Calculated properties

Q: What does r2SCAN with HSE06 band edges give for N vacancy in La2GaN3 in C2/c (site 4e at 0 0.6 0.25) (remark: further charges may be stable)?
A: The number of singly occupied orbitals in the +3 charge state is 0.00, the number of singly occupied orbitals in the +1 charge state is 0.00 and the number of singly occupied orbitals in the 0 charge state is 1.

Q: What does PBEsol give for MgAs2O6 in C2/m (on the lattice of MgV2O6)?
A: The static ε_r is 11.1.

Task: estimate the HSEsol result for Pb4S2SeTe in I-42m.
Answer: computed minimum direct band gap 0.976 eV and hole eff. mass (directional harmonic avg.) 0.532 m_0

Task: estimate the r2SCAN+rVV10 result for BaCu3Te3 in P6_3/m.
Answer: electron occupation of the 5p subshell per tellurium atom 4.9 and normalized first moment of the occupied Te 5p projected density of states about E_F -2.86 eV

When V3Ge (Pm-3n) is measured, the bulk modulus is 173 GPa (4.2 K).
Q: What does r2SCAN+D4 give for A15 V3Ge in Pm-3n?
A: The incompressibility is 200 GPa.

Task: estimate the r²SCAN result for Ca2Ir2Sn in Immm.
Answer: mean Bader atomic volume of calcium 13.7 Å3, mean Bader atomic volume of iridium 29.2 Å3 and mean Bader atomic volume of tin 24.9 Å3

Task: estimate the r2SCAN+U+rVV10 result for SrMnCl6 in C2/c.
Answer: principal EFG component V_zz at the Sr site 3.05 ×10²¹ V/m², quadrupole asymmetry parameter for strontium 0.39, Sr NQCC (absolute value) 22.5 MHz, highest-frequency Sr NQR line 3.71 MHz, principal EFG component V_zz at the Mn site -1.79 ×10²¹ V/m² and quadrupole asymmetry parameter for manganese 0.06

Task: estimate the r2SCAN + SOC result for conduction-band electrons in BaCaO2 in Pnma.
Answer: thermopower S with 1e+18 carriers/cm³ at 900 K -611 μV/K, thermopower S with 1e+19 carriers/cm³ at 900 K -414 μV/K, thermopower S with 1e+20 carriers/cm³ at 900 K -224 μV/K and thermopower S with 1e+21 carriers/cm³ at 900 K -100 μV/K